Computed values

formula, symmetry, method, result, experiment
PtTi3, Pm-3n, DFT-PBEsol, volume 15.4 Å³/atom, volume 15.91 Å³/atom (diffraction)
α-PbF2, Pnma, r2SCAN+rVV10, volume 15.6 Å³/atom, volume 16.01 Å³/atom (diffraction)
Cu2La, P6/mmm, DFT-PBE, electronic density of states near the Fermi level (within about 0.2 eV) 0.615 states/eV per atom; Fermi velocity averaged over the Fermi surface 5.421 10⁵ m/s, -
In2AsP3O12, P63, DFT-r2SCAN, formation energy -2.15 eV atom⁻¹, -